We ran PET-OMat, harmonic, on a structure that the potential relaxed and DFT didn't on Ba3Fe4MoO12 (C2) and found that its MLIP ratio of the top to the bottom of the first phonon gap (1 if gapless) is 1.26, its vibrational zero-point energy calculated with a machine learning force field is 56.1 meV per atom and its vibrational entropy at 298 K by a learned potential is 538 J/(mol K).
We ran a learned potential, harmonic, at constant volume, on a structure that the potential relaxed and DFT didn't on NaAlF4 (Pnma) and found that its lattice specific heat Cv at 298 K (harmonic phonons, ML potential) is 118.2 J/(mol K).
When Na3Bi (Fm-3m) is calculated with self-consistent phonons (a learned potential corrected by r2SCAN+rVV10, on DFT's structure as the potential relaxed it when warm), the lowest temperature of dynamical stability from SCPH with an r2SCAN-corrected MLIP is 0.0 K, the static-limit frequency of the lowest-lying mode that doubles the unit cell, from SCPH at room temperature with a machine-learned potential corrected to the r2SCAN level is 29 cm⁻¹, the static-limit frequency of the softest q = 0 optical phonon at room temperature from SCPH with a machine-learned force field corrected to r²SCAN is 81 cm⁻¹, the static frequency of the lowest zone-center optical phonon, if polar, at room temperature (SCPH, r2SCAN-corrected potential) is 81 cm⁻¹, the lowest static phonon frequency in the supercell at room temperature (SCPH, r2SCAN-corrected potential) is 23 cm⁻¹ and the SCPH vibrational entropy S_vib at room temperature (r2SCAN-corrected potential) is 175.6 J/(mol K). In experiments on Na3Bi (P63/mmc), the standard entropy is 160 J/(mol K) (298 K).
We ran PBEsol, harmonic on LiVN2 (Pna21) and found that its ω_upper/ω_lower for the first phonon band gap (PBEsol, 1 if none) is 1.02, its PBEsol zero-point energy is 79.2 meV per atom, its harmonic lattice entropy at 298 K from PBEsol phonons is 61.2 J/(mol K) and its PBEsol harmonic phonon heat capacity CV at 298 K is 70.0 J/(mol K).
We ran PBEsol with the coupling to phonons on ThCr2Si2-type BaRu2As2 and found that its Sommerfeld constant γ is 4.60 mJ/(mol K²). In the lab, it shows a Sommerfeld coefficient of 4.9 mJ/(mol K²) (below 8 K, from the heat capacity, on a polycrystal).
We ran r2SCAN+U, harmonic on BiMn2O6 (P-31m) and found that its ω_upper/ω_lower of the lowest-lying phonon gap (r2SCAN+U, 1 if none) is 1.19, its vibrational zero-point energy at the r2SCAN+U level is 70.6 meV per atom and its vibrational contribution to the entropy at T = 298 K from r2SCAN with a Hubbard U correction is 157.5 J/(mol K).
When ZrGe (Cmcm) (element: Ge) is calculated with PBEsol, harmonic, at constant volume, the PBEsol harmonic phonon heat capacity CV at 298 K is 46.6 J/(mol K).
When Ag7Sn (P-6m2) is calculated with r2SCAN, quasi-harmonic to first order, at constant pressure, with the electrons' part, if any, the Cp(300 K) from r2SCAN is 208.0 J/(mol K).
When cubic ZrN is calculated with r2SCAN with the coupling to phonons, the r2SCAN Sommerfeld coefficient is 2.82 mJ/(mol K²). In experiments on it, the Sommerfeld coefficient is 2.66 mJ/(mol K²) (nearly stoichiometric composition).
We ran PET-OMAD-S (machine-learned potential) on hcp Ru (P63/mmc) (at 3 GPa) and found that its lowest zone-center optical phonon frequency (negative if imaginary) is 210.0 cm⁻¹, its average linear thermal expansion coefficient at room temperature is 5.626 ppm/K, its CTE perpendicular to c at room temperature is 3.962 ppm/K, its linear thermal expansion coefficient parallel to the c axis at room temperature is 8.955 ppm/K, its Grüneisen γ(300 K) is 1.978 and its isobaric heat capacity Cp at room temperature is 23.11 J/(mol K). In experiments on Ru (P63/mmc) at ambient pressure, the linear thermal expansion coefficient is 8.6 10⁻⁶/K (along c, 293 K). In experiments on Ru (hcp, P63/mmc) at ambient pressure, the linear thermal expansion coefficient is 6.4 10⁻⁶/K, the linear thermal expansion coefficient is 6.7 10⁻⁶/K (in the basal plane, 300 K) and the heat capacity is 24.2 J/(mol K) (293 K).
We ran PBEsol, harmonic, at constant volume on LiTbTe2 (I41/amd) and found that its PBEsol harmonic phonon heat capacity CV at 298 K is 96.8 J/(mol K).
We ran r2SCAN+rVV10, harmonic on LiBaInSb2 (I-4m2) (element: Ba) and found that its upper-to-lower edge frequency ratio of the lowest phonon band gap (r2SCAN, 1 if no gap) is 1.59, its zero-point energy (r2SCAN) is 24.0 meV per atom, its entropy of lattice vibrations at 298 K at the r2SCAN level is 214.5 J/(mol K), its average vibrational frequency of Ba (r2SCAN) is 62 cm⁻¹, its mean force constant of Ba (r2SCAN) is 35 N/m and its 1D u_rms(Ba) at 0 K (r2SCAN) is 0.047 Å.